First-principles data

r2SCAN predicts that tetragonal Fe7Co5PdNi (space group P4mm, No. 99) has a compression modulus of 191 GPa. r²SCAN+rVV10 gives Na2Ir(OH)6 (space group P-1) a compression modulus of 37 GPa. r2SCAN predicts that Ti8C4N (space group R-3m) has a compression modulus of 184 GPa. r2SCAN predicts that orthorhombic CoBe2Al4 (space group Cmcm, No. 63) has a compression modulus of 117 GPa. r²SCAN+U gives tetragonal MnCrGeO6 (space group P4_2nm, No. 102) a compression modulus of 253 GPa. When VSi2 (P6222) is measured, the bulk modulus is 167.2 GPa (single crystal, Hill average of measured single-crystal elastic constants). r2SCAN gives orthorhombic VSi2 (vanadium disilicide) (space group Fddd, No. 70) a compression modulus of 185 GPa. r2SCAN gives VMnGa (space group I4mm) a compression modulus of 198 GPa. r2SCAN gives Ho2Mo2C3 (space group C2/m) a compression modulus of 170 GPa.